Calculated properties

| Formula | Symmetry | Method | Result | measured |
|---|---|---|---|---|
| rhombohedral CrS2H | R3m | r2SCAN+rVV10 | density 3.02 g/cm^3; ΔE vs. competing phases 51 meV atom⁻¹; cohesive energy (E_coh) 3.75 eV/atom | - |
| tetragonal Pb2RbBr5 | I4/mcm | HSEsol | calculated band-gap energy 3.76 eV | optical gap = 3.36 eV (tetragonal (NH4)Pb2Br5 type, powder, 300 K, diffuse reflectance UV-Vis) |